Ca3W2N6 (I4/mmm) | hybrid DFT (HSE06) | average volume per atom 13.5 A^3/atom
Nb21Ta8 (I4/m) | DFT (r2SCAN) | average volume per atom 18.0 A^3/atom
Pb2Pd3P (Cmc21) | DFT (r2SCAN) | average volume per atom 19.4 A^3/atom
Ir2V5Ti (P-4m2) | DFT (r2SCAN) | average volume per atom 13.8 A^3/atom
Ga2Zn2O5 (R3m), under biaxial strain of -3% in the (10-10) plane | DFT (PBEsol) | average volume per atom 10.7 A^3/atom
Pd4GeSi3 (Pm) | DFT (r2SCAN) | average volume per atom 15.1 A^3/atom
AuKTe2 (P4/mbm) | hybrid DFT (HSE06) | average volume per atom 34.8 A^3/atom
Ag2As2Se5 (C2/m) | r²SCAN+rVV10 | average volume per atom 25.4 A^3/atom
B2AsP (P3m1), m/n superlattice, m = 2, n = 2 | GFN1-xTB (tight binding) | average volume per atom 12.5 A^3/atom
Li3NaC4N4 (Pm) | DFT (r2SCAN) (remark: doubtful: the cell isn't fully relaxed) | average volume per atom 19.3 A^3/atom
IrZrGe (Pnma) | DFT (r2SCAN) | average volume per atom 16.8 A^3/atom
WRb3O3F3 (R3) | DFT (PBEsol) | average volume per atom 18.9 A^3/atom
Zr3Sb2 (R-3m) | hybrid DFT (HSE06) | average volume per atom 24.9 A^3/atom
Zn9Se8 (Fm-3m) | SevenNet-l3i5 (machine-learned potential) | average volume per atom 23.9 A^3/atom
CdTlKSiS4 (I222) | PET-OMat-S+D3(BJ) (machine-learned potential) | average volume per atom 23.7 A^3/atom
NiNbSi3 (Cmmm) | DFT (LDA) | average volume per atom 13.9 A^3/atom
HgCu2Rb3Cl9 (P-3m1) | r²SCAN+U+rVV10 | average volume per atom 24.4 A^3/atom
B2 MgLi (Pm-3m) | DFT (r2SCAN) | average volume per atom 20.2 A^3/atom
SrCaIrRh3 (R3m) | PET-OMAD-S (machine-learned potential) | average volume per atom 17.9 A^3/atom
HgPb3STe3 (R3m) | PBE0 | average volume per atom 30.8 A^3/atom
ZnCuTa2 (P4mm) | DFT (r2SCAN) | average volume per atom 15.3 A^3/atom
GaSb3STe5 (R3m), at 2 GPa | r²SCAN+rVV10 | average volume per atom 28.2 A^3/atom
AuVTi2C (P4/mmm) | DFT (r2SCAN) | average volume per atom 14.0 A^3/atom
Ga6IrCa (P4/mmm) | MACE-MPA-0 (machine-learned potential) | average volume per atom 19.5 A^3/atom
RuSrBa2O6 (I4/m) | hybrid DFT (HSE06) (remark: not the ground state) | average volume per atom 15.4 A^3/atom
Fe3Mn13 (Amm2) | DFT (r2SCAN) | average volume per atom 13.5 A^3/atom
Sn2PdRhLa (P4/nmm) | DFT (r2SCAN) | average volume per atom 22.2 A^3/atom
GaNi2Mo (P4/mmm) | DFT (r2SCAN) | average volume per atom 12.4 A^3/atom
BAl4As4Sb (I-4m2) | PET-OMat-S (machine-learned potential) | average volume per atom 22.7 A^3/atom
LaSe2 (C2/m) | DFT (r2SCAN) | average volume per atom 29.8 A^3/atom
NiCo (Pm-3m) | HISS | average volume per atom 11.4 A^3/atom
SnAg8Se6 (Pmn21) | RPBE (remark: it relaxed far from the starting structure) | average volume per atom 25.9 A^3/atom; vs experiment: volume 22.80 Å³/atom (diffraction)